First-principles data

Task: estimate the r2SCAN+U result for delafossite CuRhO2 [R-3m].
Answer: theoretical VBM–CBM gap 1.15 eV
Experimentally, CuRhO2 (R-3m) has a band gap of 1.9 eV (3-layer polytype, powder, absorption edge in diffuse reflectance).